1. monoclinic CoV2O6 (C2/c): hybrid DFT (HSE06) largest sphere-integrated Co moment magnitude 2.60 μB [observed: CoV2O6 (C2/m): ordered moment 4.77 μB (for Co, 4 K, neutron powder diffraction)]
2. orthorhombic K2NaMgBr5 (Cmc21): r²SCAN+rVV10 effective electron mass in the a direction 0.33 m_0, electron mass parallel to the c-axis 0.37 m_0, electron effective mass along b 0.38 m_0
3. crocoite (PbCrO4): DFT (r2SCAN) electron DOS effective mass 1.4 m_0, electron effective density of states (Nc) at 300 K 4e+19 cm^-3, ΔE to next CB 0.30 eV, valence-band hole effective mass 1.2 m_0, hole DOS mass mdh 2.1 m_0, valence-band effective DOS at 300 K 7.7e+19 cm^-3
4. Pb0.242Hg0.758Te (F-43m), random substitutional alloy: r²SCAN+rVV10 (remark: The cell didn't keep the structure that is given, since its atoms moved up to 2.1 Å from their sites, the atoms of one kind of site moved 0.51 Å together and it was strained by 8%, so its values are those of a distorted form; The semilocal gap was 0.20 eV narrower at other k-points than at the end members' valleys, so the gap is too wide by about that) E_form -0.17 eV atom⁻¹
5. rhombohedral Na3Cr3GeSe8 (R-3m): hybrid DFT (HSE06) calculated energy gap 0.63 eV
6. tetragonal CeGa6 (P4/nbm): DFT (r2SCAN) maximum sphere-projected spin moment 1.00 μB
7. cubic NbFeNiAl (F-43m): r²SCAN + spin-orbit coupling Fe orbital moment for magnetization along the a axis 0.012 μB, Ni orbital moment for magnetization along the a axis 0.038 μB
8. α-ZnSO4, Cl_O, 4c position, (x, y, z) = (0.13, 0.25, 0.77), growth chemical potentials minimizing the defect's E_form: r²SCAN with HSE06 band edges (remark: By its imaginary polar vibration the perfect crystal would distort at 0 K, and these numbers are for the undistorted form) defect formation enthalpy with the Fermi energy at midgap 2.24 eV